{"compound": "VSnCrO₆", "space_group": "No. 102", "system": "at 300 K", "method": "r2SCAN+U", "lattice thermal conductivity κL in the a direction [W m-1 K-1]": 8.1, "b-direction phonon thermal conductivity kph [W m-1 K-1]": 8.1, "lattice thermal conductivity κl in the c direction [W m-1 K-1]": 8.3}
{"compound": "kyawthuite (BiSbO4)", "space_group": "C2/c", "system": "at 600 K", "method": "r²SCAN", "lattice component of thermal conductivity (κl) [W m-1 K-1]": 2.5, "isotopically pure lattice thermal conductivity [W m-1 K-1]": 2.5, "lattice contribution to the thermal conductivity with 100 nm grains [W m-1 K-1]": 2.0, "lattice contribution to the thermal diffusivity [mm²/s]": 0.86, "CV [MJ/(m³ K)]": 2.87, "heat-capacity-weighted anharmonic linewidth-to-frequency ratio in percent": 4.1}
{"compound": "ScTbO₃", "space_group": "No. 62", "system": "at 300 K", "method": "r²SCAN", "lattice thermal conductivity κL in the a direction [W m-1 K-1]": 3.8, "b-direction phonon thermal conductivity kph [W m-1 K-1]": 3.5, "lattice thermal conductivity κl in the c direction [W m-1 K-1]": 3.8, "observed": "thermal conductivity = 2.9 W/(m K) (350 K, 3-omega)"}
{"compound": "La2InGaO6", "space_group": "P21/c", "system": "at 600 K", "method": "r²SCAN", "lattice component of thermal conductivity (κl) [W m-1 K-1]": 2.4, "isotopically pure lattice thermal conductivity [W m-1 K-1]": 2.4, "lattice contribution to the thermal conductivity with 100 nm grains [W m-1 K-1]": 2.0, "lattice contribution to the thermal diffusivity [mm²/s]": 0.79, "CV [MJ/(m³ K)]": 3.03, "heat-capacity-weighted anharmonic linewidth-to-frequency ratio in percent": 7.0}
{"compound": "InLaS₃", "space_group": "No. 62", "system": "at 600 K", "method": "r²SCAN", "lattice thermal conductivity κL in the a direction [W m-1 K-1]": 0.89, "b-direction phonon thermal conductivity kph [W m-1 K-1]": 1.1, "lattice thermal conductivity κl in the c direction [W m-1 K-1]": 0.95}
{"compound": "NdMn2O5", "space_group": "Pbam", "system": "at 300 K", "method": "r2SCAN+U", "lattice component of thermal conductivity (κl) [W m-1 K-1]": 13, "isotopically pure lattice thermal conductivity [W m-1 K-1]": 13, "lattice contribution to the thermal conductivity with 100 nm grains [W m-1 K-1]": 6.4, "lattice contribution to the thermal diffusivity [mm²/s]": 5.0, "CV [MJ/(m³ K)]": 2.66, "heat-capacity-weighted anharmonic linewidth-to-frequency ratio in percent": 0.94}
{"compound": "CaCrP2O7", "space_group": "P-1", "system": "at 300 K", "method": "r2SCAN+U", "lattice thermal conductivity κL in the a direction [W m-1 K-1]": 3.4, "b-direction phonon thermal conductivity kph [W m-1 K-1]": 4.8, "lattice thermal conductivity κl in the c direction [W m-1 K-1]": 2.8}
{"compound": "ZrMnBa₂O₆", "space_group": "No. 225", "system": "at 300 K", "method": "r2SCAN+U", "lattice component of thermal conductivity (κl) [W m-1 K-1]": 11, "isotopically pure lattice thermal conductivity [W m-1 K-1]": 11, "lattice contribution to the thermal conductivity with 100 nm grains [W m-1 K-1]": 6.3, "lattice contribution to the thermal diffusivity [mm²/s]": 4.3, "CV [MJ/(m³ K)]": 2.54, "heat-capacity-weighted anharmonic linewidth-to-frequency ratio in percent": 1.5}
{"compound": "ordered Ga₀.₅Al₀.₅As₀.₅P₀.₅", "space_group": "No. 160", "system": "at 300 K", "method": "r²SCAN", "lattice component of thermal conductivity (κl) [W m-1 K-1]": 50, "isotopically pure lattice thermal conductivity [W m-1 K-1]": 51, "lattice contribution to the thermal conductivity with 100 nm grains [W m-1 K-1]": 16, "lattice contribution to the thermal diffusivity [mm²/s]": 30, "CV [MJ/(m³ K)]": 1.68, "heat-capacity-weighted anharmonic linewidth-to-frequency ratio in percent": 0.47}
{"compound": "SnIrSe", "space_group": "P21/c", "system": "at 600 K", "method": "r²SCAN", "lattice component of thermal conductivity (κl) [W m-1 K-1]": 6.8, "isotopically pure lattice thermal conductivity [W m-1 K-1]": 6.9, "lattice contribution to the thermal conductivity with 100 nm grains [W m-1 K-1]": 4.1, "lattice contribution to the thermal diffusivity [mm²/s]": 3.4, "CV [MJ/(m³ K)]": 2.01, "heat-capacity-weighted anharmonic linewidth-to-frequency ratio in percent": 1.0}
{"compound": "orthorhombic LiO₂", "system": "at 300 K", "method": "r²SCAN", "lattice component of thermal conductivity (κl) [W m-1 K-1]": 5.2, "isotopically pure lattice thermal conductivity [W m-1 K-1]": 5.3, "lattice contribution to the thermal conductivity with 100 nm grains [W m-1 K-1]": 4.4, "lattice contribution to the thermal diffusivity [mm²/s]": 1.5, "CV [MJ/(m³ K)]": 3.53, "heat-capacity-weighted anharmonic linewidth-to-frequency ratio in percent": 5.8}
{"compound": "IrMnTiSi", "space_group": "No. 216", "system": "at 600 K", "method": "r²SCAN", "lattice component of thermal conductivity (κl) [W m-1 K-1]": 8.3, "isotopically pure lattice thermal conductivity [W m-1 K-1]": 8.4, "lattice contribution to the thermal conductivity with 100 nm grains [W m-1 K-1]": 6.2, "lattice contribution to the thermal diffusivity [mm²/s]": 2.6, "CV [MJ/(m³ K)]": 3.15, "heat-capacity-weighted anharmonic linewidth-to-frequency ratio in percent": 1.1}